zinc-blende ZnSe: theory against experiment

### Highest zone-center phonon (calculated without LO-TO splitting)
| source | value | notes |
|---|---|---|
| rev-vdW-DF2 | 201 cm⁻¹ | calculated |
| HSE06+D3 | 218 cm⁻¹ | calculated |
| PET-MAD-S 1.6 (machine-learned potential) | 208.6 cm⁻¹ | calculated |
| vdW-DF2 | 175 cm⁻¹ | calculated |
| r²SCAN+D3(BJ)-ATM | 208.7 cm⁻¹ | calculated |
| RPBE | 184 cm⁻¹ | calculated |
| r2SCAN meta-GGA | 204 cm⁻¹ | calculated |
| r²SCAN+D4 | 208 cm⁻¹ | calculated |
| MACE-MPA-0 (machine-learned potential) | 191.1 cm⁻¹ | calculated |
| GGA-PBE | 194.6 cm⁻¹ | calculated |
| OFR2 | 209 cm⁻¹ | calculated |
| HSE06 hybrid DFT | 202 cm⁻¹ | calculated |
| PBE0 | 203 cm⁻¹ | calculated |
| rSCAN | 207.8 cm⁻¹ | calculated |
| lab | 205 cm⁻¹ | zinc blende, powder, 300 K, Raman scattering |
| lab | 207 cm⁻¹ | zincblende, Raman scattering |

### Longitudinal speed of sound
| source | value | notes |
|---|---|---|
| GGA-PBEsol | 4.405 km/s | calculated |
| PET-OMat-S+D3(BJ) (machine-learned potential) | 4.338 km/s | calculated |
| WC | 4.412 km/s | calculated |
| r²SCAN+D3(BJ) | 4.516 km/s | calculated |
| GGA-PBE | 4.277 km/s | calculated |
| PBE+D3(BJ) | 4.343 km/s | calculated |
| MACE-MPA-0+D3(BJ) (machine-learned potential) | 4.379 km/s | calculated |
| Stillinger-Weber (force field) | 4.324 km/s | calculated |
| PET-OMAD-S (machine-learned potential) | 4.308 km/s | calculated |
| r2SCAN meta-GGA | 4.487 km/s | calculated |
| PBE+D3 | 4.384 km/s | calculated |
| DFT-LDA | 4.522 km/s | calculated |
| r²SCAN+D4 | 4.413 km/s | calculated |
| PBEsol+D3(BJ)+SOC | 4.446 km/s | calculated |
| lab | 4.37 km/s | - |
| lab | 4.58 km/s | - |
| lab | 4.27 km/s | 298 K |

### Bulk modulus
| source | value | notes |
|---|---|---|
| PBE0 | 62.8 GPa | calculated |
| DFT-LDA | 71.76 GPa | calculated |
| HSE06 hybrid DFT | 62 GPa | calculated |
| RPA, on the r²SCAN structure | 69.1 GPa | calculated |
| PET-MAD, Reuss's bound at 300 K, on a structure that the potential relaxed and DFT didn't | 58.7 GPa | calculated |
| PET-MAD-S 1.6 (machine-learned potential) | 60.66 GPa | calculated |
| the RPA on the bulk modulus (on r²SCAN's orbitals) | 69.4 GPa | calculated |
| r2SCAN meta-GGA | 65 GPa | calculated |
| PET-OMAD-S+D3(BJ) (machine-learned potential) | 67.38 GPa | calculated |
| GGA-PBEsol | 65.53 GPa | calculated |
| r²SCANh | 65.9 GPa | calculated |
| GGA-PBE | 56.91 GPa | calculated |
| revTPSS | 60.8 GPa | calculated |
| SevenNet-l3i5 (machine-learned potential) | 58.11 GPa | calculated |
| lab | 61.8 GPa | - |
| lab | 60 GPa | cubic ZnS type, mean cation polyhedral modulus, equals crystal's by symmetry |
| lab | 62 GPa | zincblende, ultrasonic |
| lab | 64 GPa | - |

### Heat capacity at 300 K
| source | value | notes |
|---|---|---|
| PET-OMAD-S (machine-learned potential) | 47.54 J/(K mol ZnSe) | calculated |
| PBEsol, quasi-harmonic to first order, at constant pressure | 47.6 J/(K mol ZnSe) | calculated |
| r2SCAN meta-GGA | 47.6 J/(K mol ZnSe) | calculated |
| GGA-PBEsol | 47.54 J/(K mol ZnSe) | calculated |
| DFT-LDA | 47.32 J/(K mol ZnSe) | calculated |
| r²SCAN+rVV10, quasi-harmonic to first order, at constant pressure, with the electrons' part, if any | 47.6 J/(K mol ZnSe) | calculated |
| PBEsol, quasi-harmonic to first order, at constant pressure, with the electrons' part, if any | 47.6 J/(K mol ZnSe) | calculated |
| r²SCAN, quasi-harmonic to first order, at constant pressure, with the electrons' part, if any | 47.6 J/(K mol ZnSe) | calculated |
| GGA-PBE | 47.88 J/(K mol ZnSe) | calculated |
| a learned potential, quasi-harmonic to first order, at constant pressure, without any electrons' part, on a structure that the potential relaxed and DFT didn't | 47.4 J/(K mol ZnSe) | calculated |
| lab | 49 J/(mol K) | heat capacity, sphalerite |

### Electron mass
| source | value | notes |
|---|---|---|
| DFT-LDA | 0.083 m_e | calculated |
| r²SCAN+D3(BJ) | 0.127 m_e | calculated |
| rSCAN | 0.124 m_e | calculated |
| mBJ | 0.191 m_e | calculated |
| revPBE | 0.106 m_e | calculated |
| MS2 | 0.118 m_e | calculated |
| HSE06 with spin-orbit coupling where it matters, over all directions | 0.14 m_e | calculated |
| GGA-PBE | 0.09 m_e | calculated |
| PBE+D3(BJ) | 0.096 m_e | calculated |
| PBEsol+D3(BJ) | 0.084 m_e | calculated |
| r2SCAN meta-GGA | 0.13 m_e | calculated |
| GGA-PBEsol | 0.092 m_e | calculated |
| HSE06 hybrid DFT | 0.13 m_e | calculated |
| LAK | 0.143 m_e | calculated |
| lab | 0.16 m_e | zone-centre band edge, estimated for 0 K |
| lab | 0.14 m_e | zincblende |
| lab | 0.17 m_e | - |
| lab | 0.13 m_e | - |

### Debye temperature
| source | value | notes |
|---|---|---|
| DFT-LDA | 282.4 K | calculated |
| PBE+U | 270.8 K | calculated |
| GGA-PBE | 267.9 K | calculated |
| PBEsol+D3(BJ) | 244 K | calculated |
| r2SCAN meta-GGA | 283.3 K | calculated |
| WC | 272.8 K | calculated |
| PET-OMat-S+D3(BJ) (machine-learned potential) | 267.8 K | calculated |
| rev-vdW-DF2 | 261.2 K | calculated |
| SevenNet-0+D3(BJ) (machine-learned potential) | 243.8 K | calculated |
| MACE-MPA-0+D3(BJ) (machine-learned potential) | 264.6 K | calculated |
| GGA-PBEsol | 273.9 K | calculated |
| PBEsol+D3(BJ)+SOC | 274.1 K | calculated |
| BLYP | 253.9 K | calculated |
| PET-OMAD-S (machine-learned potential) | 269 K | calculated |
| lab | 273 K | cubic, 300 K |
| lab | 276 K | - |
| lab | 271.7 K | calorimetric, extrapolated to 0 K |

### Band gap
| source | value | notes |
|---|---|---|
| G0W0 from PBE, on the r²SCAN structure | 2.47 eV | calculated |
| BEEF-vdW | 1.10 eV | calculated |
| GW (G0W0 from PBE) | 2.36 eV | calculated |
| GW (G0W0 from r²SCAN) | 2.76 eV | calculated |
| LC-ωPBE, on the r²SCAN structure | 6.95 eV | calculated |
| HSE06 hybrid DFT | 2.44 eV | calculated |
| GW (G0W0 from PBEsol) | 2.31 eV | calculated |
| DFT-LDA | 1.24 eV | calculated |
| GW (G0W0 from LDA) | 2.01 eV | calculated |
| GGA-PBEsol | 1.24 eV | calculated |
| mBJ | 2.87 eV | calculated |
| HSE06+D3(BJ) | 2.43 eV | calculated |
| r2SCAN meta-GGA | 1.87 eV | calculated |
| SCAN+rVV10 | 1.74 eV | calculated |
| lab | 2.7 eV | zincblende, 298 K |
| lab | 2.58 eV | sphalerite, at Γ |
| lab | 2.67 eV | cubic, 300 K |

### Young's modulus
| source | value | notes |
|---|---|---|
| PBEsol+D3(BJ) | 61.72 GPa | calculated |
| PBE+D3(BJ) | 71.76 GPa | calculated |
| revPBE | 50.33 GPa | calculated |
| optB86b-vdW | 70.7 GPa | calculated |
| GGA-PBEsol | 75.25 GPa | calculated |
| BLYP | 61.09 GPa | calculated |
| PET-OMAD-S+D3(BJ) (machine-learned potential) | 74 GPa | calculated |
| r2SCAN meta-GGA | 78 GPa | calculated |
| GGA-PBE | 70.34 GPa | calculated |
| PET-OMat-S+D3(BJ) (machine-learned potential) | 71.76 GPa | calculated |
| DFT-LDA | 81.6 GPa | calculated |
| vdW-DF-C09 | 57.17 GPa | calculated |
| PBE0 | 76.8 GPa | calculated |
| HSE06 hybrid DFT | 76 GPa | calculated |
| lab | 69 GPa | - |
| lab | 71 GPa | Kodak Irtran 4 |
| lab | 67 GPa | polycrystal, standard CVD |

### Grüneisen parameter at 300 K
| source | value | notes |
|---|---|---|
| PBEsol, quasi-harmonic to first order | 0.82 | calculated |
| r2SCAN meta-GGA | 0.88 | calculated |
| r²SCAN, quasi-harmonic to first order | 0.88 | calculated |
| GGA-PBE | 0.885 | calculated |
| r²SCAN+rVV10, quasi-harmonic to first order | 0.83 | calculated |
| GGA-PBEsol | 0.809 | calculated |
| a learned potential, quasi-harmonic to first order, on a structure that the potential relaxed and DFT didn't | 0.8 | calculated |
| DFT-LDA | 0.776 | calculated |
| PET-OMAD-S (machine-learned potential) | 0.743 | calculated |
| lab | 0 | zincblende, low-temperature limit, from thermal expansion |
| lab | 0.75 | high-temperature value, thermal expansion |

### Electron mobility at 300 K
| source | value | notes |
|---|---|---|
| PBEsol on HSE06 bands + spin-orbit coupling | 796.7 cm²/(V s) | calculated |
| lab | 530 cm²/(V s) | 300 K, undoped |
| lab | 600 cm²/(V s) | 295 K |
| lab | 0.054 m²/(V s), or 540 cm²/(V s) | 300 K, Hall mobility, highest value |